SrLaScO4 [Cmc21], electrons / HSE06 + spin-orbit coupling / maximum power factor divided by relaxation time at room temperature with a Seebeck coefficient magnitude of at least 100 μV/K 6.5 ×10¹⁰ W/(m K² s) / maximum power factor divided by relaxation time at 600 K with a Seebeck coefficient magnitude of at least 100 μV/K 23 ×10¹⁰ W/(m K² s)
TaRuSb [F$\bar{4}$3m, no. 216] / r²SCAN with HSE06 band edges / p-type Fermi-level pinning energy relative to the valence band maximum -0.02 eV / n-type doping limit below the CBM -0.17 eV
Co$_{4}$PdNi [P$\bar{6}$m2, no. 187] / PBEsol / shear sound speed (polycrystalline) 3.319 km s⁻¹ / Debye temperature Θ$_{D}$ from the average sound velocity 492.3 K
Na$_{3}$AuO$_{2}$ [Ibam, no. 72] / r²SCAN shifted to the HSE06 gap / calculated onset–gap separation (E$_{onset}$ − E$_{gap}$) 0.60 eV / lowest photon energy with direct absorption coefficient α$_{dir}$ ≥ 10 μm⁻¹ 4.10 eV / α at 589 nm (direct transitions only) 0.00 per μm / photovoltaic efficiency limit of a 0.5 μm film from direct optical transitions 5.3 %
In$_{2}$Ga$_{2}$AsP$_{3}$ [C2, no. 5], (210) face / r²SCAN / E$_{surf}$ 0.75 J/m²
a-As$_{35}$Te$_{65}$ / r²SCAN+rVV10 (remark: a learned potential made the glass; this method failed its lab check; its conductivities tend to be low) / AF thermal conductivity at 100 K 0.128 W m-1 K-1 / AF thermal conductivity at 150 K 0.132 W m-1 K-1 / AF thermal conductivity at 200 K 0.134 W m-1 K-1 / AF thermal conductivity at 250 K 0.134 W m-1 K-1 / AF thermal conductivity at 400 K 0.135 W m-1 K-1 / AF thermal conductivity at 500 K 0.136 W m-1 K-1
RaPb$_{2}$TeSe$_{2}$ [P$\bar{3}$m1, no. 164], (01$\bar{1}$1) face / r²SCAN / E$_{surf}$ 0.29 J/m²
Cs$_{6}$BrCl$_{5}$ [C2/m, no. 12] / r²SCAN+rVV10 / principal EFG component V$_{zz}$ at the Br site -0.22 ×10²¹ V/m² / EFG asymmetry parameter η at the Br site 0.09 / magnitude of C$_{Q}$(Br) 1.67 MHz / position of the highest-frequency peak in the bromine NQR spectrum 0.837 MHz
wurtzite GaAs [P6$_{3}$mc, no. 186], (11$\bar{2}$0)-plane biaxial strain: +1.5% / PET-OMAD-S (machine-learned potential) / atomic volume 23.2 Å³/atom; vs experiment: unstrained GaAs (F-43m): volume 22.59 Å³/atom (diffraction)
BaAgScS$_{3}$ [Cmcm, no. 63] / r²SCAN / energy above the convex hull 47 meV per atom / cohesive energy 4.72 eV per atom / D$_{calc}$ 4.68 g cm⁻³
rock-salt MgSe, magnesium vacancy (VMg) / r²SCAN with HSE06 band edges / trap level E$_{t}$ − E$_{v}$ (-/2-) 0.81 eV / trap depth E$_{c}$ − E$_{t}$ (-/2-) 1.84 eV
InMo$_{4}$Se$_{8}$ [F$\bar{4}$3m, no. 216] / r²SCAN shifted to the HSE06 gap / refractive index extrapolated to infinite wavelength 3.46 / high-frequency relative permittivity 12.0 / refractive index at 589 nm 4.05 / lowest photon energy with direct absorption coefficient α$_{dir}$ ≥ 1 μm⁻¹ 0.98 eV / calculated onset–gap separation (E$_{onset}$ − E$_{gap}$) 0.02 eV / lowest photon energy with direct absorption coefficient α$_{dir}$ ≥ 10 μm⁻¹ 2.11 eV
P$_{2}$TeS$_{8}$ [C2/m, no. 12] / HSE06+D3 / calculated smallest valence-to-conduction band gap at the same k-point 1.782 eV
C21H24O8S2 [P1] / r²SCAN+rVV10 / mean Bader charge on carbon atoms 0.12 e / mean Bader charge on hydrogen atoms 0.06 e / mean Bader charge on oxygen atoms -1.23 e / mean Bader charge on sulfur atoms 2.94 e
NaAu$_{3}$TiSe$_{4}$ [P$\bar{4}$3m, no. 215] / r²SCAN+rVV10 / formation energy from the elements -0.57 eV per atom
Ba$_{3}$MgZn$_{3}$ [Cmcm, no. 63] / r²SCAN / plasma frequency 2.22 eV / root-mean-square Fermi velocity 3.06 ×10⁵ m/s / resistivity–mean free path product (ρλ) 32.8 ×10⁻¹⁶ Ω m² / lowest plasma frequency ω$_{p}$ 1.90 eV / Drude plasma energy (maximum over directions) 2.48 eV / resistivity × MFP along the best axis 26.8 ×10⁻¹⁶ Ω m²